Laboratory data

composition & method & cell volume V \\
\hline
Ba2US6 (P42/nmc, Z = 2, 100 K, diffraction) & experiment & 461.2 Å³, or 25.62 Å³ per atom \\
AlAsO4 (I-4, 12 atoms per cell, diffraction) & experiment & 159.4 Å³, or 13.29 Å³ per atom \\
KIO4 (scheelite, I41/a, 24 atoms per cell, 353 K, X-ray powder diffraction) & experiment & 417.7 Å³, or 17.40 Å³ per atom \\
MgI2 (CdI2 type (C6), P-3m1, 3 atoms per cell) & experiment & 102.8 Å³, or 34.26 Å³ per atom \\
LaH2 (Fm-3m, 12 atoms per cell, X-ray powder camera) & experiment & 182.2 Å³, or 15.18 Å³ per atom \\
Al3Hf (I4/mmm, 16 atoms per cell, diffraction) & experiment & 272.9 Å³, or 17.05 Å³ per atom \\
ZrSiO4 (tetragonal, I41/amd, Z = 4) & experiment & 258.3 Å³, or 10.76 Å³ per atom \\
CePdAl3 (tetragonal BaNiSn3-type, I4mm, Z = 2, diffraction) & experiment & 199.5 Å³, or 19.95 Å³ per atom \\
TiBe2 (Fd-3m, Z = 8) & experiment & 268.7 Å³, or 11.20 Å³ per atom \\
Pu5Ir3 (I4/mcm, Z = 4, diffraction) & experiment & 684.4 Å³, or 21.39 Å³ per atom \\
SmAsO4 (zircon, I41/amd, Z = 4) & experiment & 330.5 Å³, or 13.77 Å³ per atom \\
FeF3 (VF3 type, R-3c, hexagonal axes, Z = 6) & experiment & 311.7 Å³, or 12.99 Å³ per atom \\
TaB2 (AlB2-type hexagonal, P6/mmm, 3 atoms per cell, ceramic, X-ray diffraction) & experiment & 26.8 Å³, or 8.93 Å³ per atom \\
Te (α, P3121, 3 atoms per cell) & experiment & 101.7 Å³, or 33.90 Å³ per atom \\
PuF3 (P63/mmc, 8 atoms per cell) & experiment & 105.4 Å³, or 13.17 Å³ per atom \\
ZrO2 (cubic fluorite, Fm-3m, 12 atoms per cell, 2503 K, in reducing atmosphere) & experiment & 144.5 Å³, or 12.04 Å³ per atom \\
U2Ta2O7 (Fd-3m, Z = 8, diffraction) & experiment & 1115 Å³, or 12.67 Å³ per atom \\
CaCrO4 (chromatite, I41/amd, Z = 4) & experiment & 329.9 Å³, or 13.75 Å³ per atom \\
ZrB2 (P6/mmm, 3 atoms per cell) & experiment & 30.72 Å³, or 10.24 Å³ per atom \\
TbNi4Si (Cmmm, Z = 2, 1.5 K, neutron powder diffraction) & experiment & 163.3 Å³, or 13.61 Å³ per atom \\
ZrO2 (tetragonal, P42/nmc, 6 atoms per cell) & experiment & 69.83 Å³, or 11.64 Å³ per atom \\
Zr (α, hcp, P63/mmc, 2 atoms per cell, 298 K) & experiment & 46.54 Å³, or 23.27 Å³ per atom \\
MgCO3 (R-3c, hexagonal axes, Z = 6, diffraction) & experiment & 279.5 Å³, or 9.32 Å³ per atom \\
NaNbCu2S4 (Ama2, Z = 4, 293 K, diffraction) & experiment & 760.5 Å³, or 23.76 Å³ per atom \\
V3Co (A15, Pm-3n, 8 atoms per cell) & experiment & 102.6 Å³, or 12.82 Å³ per atom \\
CuFe2Ge2 (orthorhombic Pmma, Pmma, 10 atoms per cell, 300 K, powder XRD Rietveld refinement) & experiment & 134.1 Å³, or 13.41 Å³ per atom \\
TbSi2Ag2 (I4/mmm, 10 atoms per cell, diffraction) & experiment & 182.9 Å³, or 18.29 Å³ per atom \\
CsTe2O6 (R-3m, hexagonal axes, 54 atoms per cell, 298 K, diffraction) & experiment & 839.6 Å³, or 15.55 Å³ per atom \\
ScCrO3 (Pnma, Z = 4, 1.5 K, neutron powder diffraction) & experiment & 199.1 Å³, or 9.96 Å³ per atom \\
La2Fe2O3S2 (tetragonal layered oxychalcogenide, I4/mmm, 18 atoms per cell, 290 K, neutron powder diffraction) & experiment & 293 Å³, or 16.28 Å³ per atom \\
FeSn (CoSn type (B35), P6/mmm, 6 atoms per cell, X-ray diffraction) & experiment & 108.2 Å³, or 18.04 Å³ per atom \\
CaNi5 (CaCu5 type, P6/mmm, 6 atoms per cell, standard hexagonal setting; source lists sixfold axis as a) & experiment & 83.8 Å³, or 13.97 Å³ per atom \\